Formula & Symmetry & Functional & Result & expt. \\
\hline
Ni3Sb2Se2 & C2/m & r2SCAN & interband ε$_{2}$ at 0.5 eV 59; interband ε$_{2}$ at 0.75 eV 38; interband ε$_{2}$ at 1 eV 35; interband ε$_{2}$ at 1.25 eV 31; interband ε$_{2}$ at 1.5 eV 26; interband ε$_{2}$ at 2 eV 19 & - \\
BaCaPb & Pnma & r2SCAN & V$_{zz}$(Ba) 6.02 ×10²¹ V/m²; (V$_{xx}$ − V$_{yy}$)/V$_{zz}$ at the Ba site 0.37; modulus of the barium nuclear quadrupole coupling e²Qq/h 34.4 MHz; highest-frequency Ba NQR line 17.6 MHz; V$_{zz}$(Ca) -0.40 ×10²¹ V/m²; (V$_{xx}$ − V$_{yy}$)/V$_{zz}$ at the Ca site 0.55 & - \\
VNi6Ge & P4/mmm & r2SCAN & saturation magnetization 0.028 T; spin polarization P at the Fermi energy 26 % & - \\
defect chalcopyrite HgGa2Se4 & I-4 & HSE06 & calculated minimum direct band gap 1.90 eV; calculated fundamental gap including spin–orbit effects 1.75 eV; calculated minimum direct band gap with spin-orbit coupling 1.75 eV & smallest direct gap 1.95 eV (thiogallate, 300 K, optical), band gap 1.95 eV \\
Sr2BiGaTe5 & Cmc21 & r2SCAN+rVV10 & hydrostatic pressure coefficient of the energy gap -10.1 meV/GPa; calculated derivative of the band gap with respect to ln V 0.36 eV; calculated rate of change of the minimum vertical gap with the natural logarithm of volume 0.64 eV; hydrostatic bulk modulus 35.6 GPa & - \\
Sn5Te6 & R-3m & r2SCAN+rVV10 & energy per unit area required to peel a layer from the bulk 21.3 meV/Å²; E$_{exf}$ (no vdW term) 6.52 meV/Å² & - \\
rhombohedral KIO$_{3}$ & R3m & r2SCAN & calculated minimum direct band gap with spin-orbit coupling 2.70 eV & KIO3 (P1): optical gap 4.02 eV (single crystal, 298 K, optical absorption edge) \\
ZnSeO$_{4}$ & Cmcm & r2SCAN & average phonon frequency of the Zn atoms 159 cm⁻¹; average phonon frequency of the Se atoms 341 cm⁻¹; average phonon frequency of the O atoms 458 cm⁻¹ & - \\
Y2Sn & Pnma & r2SCAN & D(E$_{F}$) with spin-orbit interaction 0.48 per eV per atom & - \\
Mn$_{4}$CoNi$_{3}$Ge$_{4}$ & Pm & r2SCAN & elastic stiffness C11 170 GPa; elastic stiffness C12 81.5 GPa; elastic stiffness C13 81.8 GPa; elastic stiffness C22 154 GPa; elastic stiffness C23 97.6 GPa; elastic stiffness C33 234 GPa & - \\
WTi2S2Se4 & P3m1 & r2SCAN+D3(BJ) & calculated E$_{gap}$ 0.0 eV & - \\
K$_{2}$PbGeCl$_{6}$ & R3 & r2SCAN+rVV10 & ΔE$_{hull}$ 61 meV atom⁻¹; cohesion energy 3.30 eV/atom; ρ 3.14 g/cm³; formation energy E$_{f}$ calculated with spin–orbit coupling (SOC) -1.587 eV/atom & - \\